formula	space group	system	method	result	measured
LuIrBC	P4/nmm	-	a learned potential, quasi-harmonic to first order, at constant pressure, on a structure that the potential relaxed and DFT didn't	heat capacity at constant pressure at 300 K by a learned potential 80.4 J/(mol K)	-
YSc3Sb4	Pm-3m	-	PET-OMAD-S (machine-learned potential)	mean linear thermal expansion coefficient at 300 K 9.828 10⁻⁶/K; mean Grüneisen parameter at 300 K 1.283; heat capacity at constant pressure at 300 K 193.44 J/(mol K); entropy at 298.15 K 298.40 J/(mol K)	-
rocksalt RbBr	No. 225	at 4.5 GPa	PET-OMAD-S (machine-learned potential)	mean linear thermal expansion coefficient at 300 K 13.16 10⁻⁶/K; mean Grüneisen parameter at 300 K 1.119; heat capacity at constant pressure at 300 K 49.56 J/(mol K); entropy at 298.15 K 95.00 J/(mol K)	RbBr (Fm-3m) at ambient pressure: Grüneisen parameter = 1.47 (300 K), heat capacity = 52.84 J/(mol K) (298 K), standard entropy = 109.96 J/(mol K) (298 K); RbBr (NaCl type, Fm-3m) at ambient pressure: linear thermal expansion coefficient = 38 10⁻⁶/K
cubic SrRuO3	No. 221	double counting: following, kelvin: 600	PBEsol+DMFT at 600 K, paramagnetic	paramagnet's gap by DMFT 0.0 eV; mass enhancement by DMFT 2.3; electronic heat capacity coefficient γ by DMFT, per formula unit 38.9 mJ/(mol K²); paramagnet's largest lasting local moment along one axis by DMFT 1.1 μB; largest instantaneous local moment along one axis by DMFT 1.78 μB	SrRuO3 (Pnma): band gap = 0 eV (a metal, no gap), Sommerfeld coefficient = 30 mJ/(mol K²) (from 1 to 7 K, by relaxation calorimetry, on a polycrystal)
TcRhSb2	No. 14	element: Sb	a learned potential, harmonic, at constant volume, on a structure that the potential relaxed and DFT didn't	harmonic heat capacity at 298 K by a learned potential 94.8 J/(mol K)	-
SrCuI3	No. 119	element: Sr	a learned potential, harmonic, at constant volume, on a structure that the potential relaxed and DFT didn't	harmonic heat capacity at 298 K by a learned potential 122.5 J/(mol K)	-
Na2ThTeO6	No. 4	element: Th	PBEsol, harmonic	ratio of the lowest phonon gap's upper edge to its lower (1 if there is no gap) by PBEsol 1.03; zero-point energy by PBEsol 59.1 meV per atom; vibrational entropy at 298 K by PBEsol 224 J/(mol K); harmonic heat capacity at 298 K by PBEsol 200 J/(mol K); mean frequency of Th's vibrations by PBEsol 120 cm⁻¹; root-mean-square displacement of Th along one axis at 298 K by PBEsol 0.073 Å	-
cubic Ca2Ge	-	-	DFT (PBEsol)	mean linear thermal expansion coefficient at 300 K 14.40 10⁻⁶/K; mean Grüneisen parameter at 300 K 1.228; heat capacity at constant pressure at 300 K 72.84 J/(mol K); entropy at 298.15 K 107.70 J/(mol K)	-
TiNb8Ga	No. 160	-	a learned potential, harmonic, at constant volume, on a structure that the potential relaxed and DFT didn't	harmonic heat capacity at 298 K by a learned potential 237 J/(mol K)	-
YbAu	No. 221	-	PBEsol, quasi-harmonic to first order, at constant pressure, with the electrons' part, if any	heat capacity at constant pressure at 300 K by PBEsol 53.0 J/(mol K)	-
BaCaBiH	P-6m2	element: Ba	a learned potential, harmonic, on a structure that the potential relaxed and DFT didn't	ratio of the lowest phonon gap's upper edge to its lower (1 if there is no gap) by a learned potential 1.25; zero-point energy by a learned potential 45.7 meV per atom; vibrational entropy at 298 K by a learned potential 144.8 J/(mol K); mean frequency of Ba's vibrations by a learned potential 72 cm⁻¹; root-mean-square displacement of Ba along one axis at 298 K by a learned potential 0.122 Å	-
Cd2ZnS3	No. 44	-	PET-OMAD-S (machine-learned potential)	lowest optical phonon at the zone centre (negative if imaginary) 52.87 cm⁻¹; mean linear thermal expansion coefficient at 300 K 5.077 10⁻⁶/K; mean Grüneisen parameter at 300 K 0.587; heat capacity at constant pressure at 300 K 138.18 J/(mol K); entropy at 298.15 K 204.30 J/(mol K)	-
wulfenite (PbMoO4)	I41/a	-	DFT (PBEsol)	mean linear thermal expansion coefficient at 300 K 15.77 10⁻⁶/K; mean Grüneisen parameter at 300 K 1.573; heat capacity at constant pressure at 300 K 120.66 J/(mol K); entropy at 298.15 K 159.36 J/(mol K)	linear thermal expansion coefficient = 18.7 10⁻⁶/K (powder, 298 to 1173 K, high-temperature X-ray diffraction), Grüneisen parameter = 1.393 (298 K, Hill average from single-crystal elastic constants, ultrasonic pulse), heat capacity = 119.7 J/(mol K) (298.15 K, evaluated compilation), standard entropy = 166.1 J/(mol K) (wulfenite, 298 K)
ω-Zr	-	-	PBEsol, quasi-harmonic to first order, at constant pressure	heat capacity at constant pressure at 300 K by PBEsol 25.0 J/(mol K)	Zr (P63/mmc): heat capacity = 26 J/(mol K) (298 K, commercial purity, grade 702)
Sc5Sn3	No. 193	-	PET-MAD corrected by r2SCAN, by thermodynamic integration	melting point 2127 K; heat of fusion by a potential corrected by DFT 255.2 kJ/mol; change of volume on melting by a potential corrected by DFT 6.5 %	melting point = 1800 °C, or 2073 K (DTA)
rocksalt KI	-	-	DFT (PBEsol)	mean linear thermal expansion coefficient at 300 K 40.15 10⁻⁶/K; mean Grüneisen parameter at 300 K 1.591; heat capacity at constant pressure at 300 K 52.08 J/(mol K); entropy at 298.15 K 106.02 J/(mol K)	linear thermal expansion coefficient = 42.6 10⁻⁶/K (313 K), Grüneisen parameter = 1.63 (298 K, thermal expansion), heat capacity = 52.93 J/(mol K) (298 K), standard entropy = 106.32 J/(mol K) (298.15 K)
Ti2WGe2	P4/mbm	element: Ge	a learned potential, harmonic, at constant volume, on a structure that the potential relaxed and DFT didn't	harmonic heat capacity at 298 K by a learned potential 113.5 J/(mol K)	-
BiAlB2O6	No. 5	-	a learned potential, harmonic, on a structure that the potential relaxed and DFT didn't	ratio of the lowest phonon gap's upper edge to its lower (1 if there is no gap) by a learned potential 1.24; zero-point energy by a learned potential 102.0 meV per atom; vibrational entropy at 298 K by a learned potential 173 J/(mol K)	-
Ti3C2O	No. 194	element: O	a learned potential, harmonic, on a structure that the potential relaxed and DFT didn't	ratio of the lowest phonon gap's upper edge to its lower (1 if there is no gap) by a learned potential 1.34; zero-point energy by a learned potential 77.5 meV per atom; vibrational entropy at 298 K by a learned potential 85.8 J/(mol K); mean frequency of O's vibrations by a learned potential 355 cm⁻¹; root-mean-square displacement of O along one axis at 298 K by a learned potential 0.072 Å	-
LaIr5Ge3	No. 62	element: Ge	a learned potential, harmonic, at constant volume, on a structure that the potential relaxed and DFT didn't	harmonic heat capacity at 298 K by a learned potential 213.3 J/(mol K)	-
Pb	No. 225	-	DFT (PBEsol)	mean linear thermal expansion coefficient at 300 K 23.73 10⁻⁶/K; mean Grüneisen parameter at 300 K 2.395; heat capacity at constant pressure at 300 K 26.47 J/(mol K); entropy at 298.15 K 62.11 J/(mol K)	linear thermal expansion coefficient = 29 10⁻⁶/K (fcc, 273 to 373 K), Grüneisen parameter = 2.8, heat capacity = 26.7 J/(mol K), standard entropy = 15.51 cal/(mol K) (fcc, 298 K)
Mg2CdF6	No. 162	-	a learned potential, quasi-harmonic to first order, at constant pressure, on a structure that the potential relaxed and DFT didn't	heat capacity at constant pressure at 300 K by a learned potential 187.2 J/(mol K)	-
Nb3Ge2	P4/mbm	element: Ge	a learned potential, harmonic, at constant volume, on a structure that the potential relaxed and DFT didn't	harmonic heat capacity at 298 K by a learned potential 115.5 J/(mol K)	-
ZrScNi4Si4	No. 65	-	DFT (PBEsol)	mean linear thermal expansion coefficient at 300 K 8.930 10⁻⁶/K; mean Grüneisen parameter at 300 K 1.678; heat capacity at constant pressure at 300 K 223.6 J/(mol K); entropy at 298.15 K 242.8 J/(mol K)	-